DFT results

## Ti2CGe MAX phase, uniaxially strained by -0.75% along [0001]
DFT-PBEsol results
bulk resistivity at room temperature: 16.1 uOhm cm
observed: unstrained Ti2CGe (211 MAX phase, P63/mmc): resistivity 30 μΩ cm (300 K)

## HfTa3Al2C2 in P3m1, No. 156, keeping the HfZr3Al2C2 lattice
DFT-PBEsol results
bulk resistivity at room temperature: 40.9 uOhm cm

## B2 TiRu, biaxially strained by +0.5% in the (001) plane
DFT-PBEsol results
bulk resistivity at room temperature: 5.3 uOhm cm

## Na (sodium) in Im-3m, No. 229
DFT-PBEsol results
bulk resistivity at room temperature: 3.6 uOhm cm
observed: resistivity 4.27 μΩ cm (273 K, given as conductivity)

## B2 RuAl in Pm-3m
DFT (r2SCAN) results
bulk resistivity at room temperature: 6.9 uOhm cm
observed: resistivity 14.3 μΩ cm (polycrystal, 300 K, van der Pauw)

## NbBeH in Cmcm, No. 63
DFT (r2SCAN) results
bulk resistivity at room temperature: 14.8 uOhm cm

## LiRh3 in Imm2, No. 44
DFT-PBEsol results
bulk resistivity at room temperature: 11.4 uOhm cm

## TiTaRu2 in Fm-3m, No. 225
DFT-PBEsol results
bulk resistivity at room temperature: 38.0 uOhm cm

## TiWB2 in Amm2
DFT-PBEsol results
bulk resistivity at room temperature: 11.4 uOhm cm

## Ca3SiN in Pm-3m, No. 221, keeping the Ca3GeN lattice
DFT-PBEsol results
bulk resistivity at room temperature: 65.7 uOhm cm

## ordered Nb0.25Ta0.75 in P4/mmm, No. 123, keeping the NbMo3 lattice
DFT-PBEsol results
bulk resistivity at room temperature: 10.2 uOhm cm

## Cu (copper), biaxially strained by +0.8% in the (001) plane
DFT-PBEsol results
bulk resistivity at room temperature: 1.7 uOhm cm
observed: unstrained Cu (fcc, Fm-3m): resistivity 1.7 μΩ cm (298 K)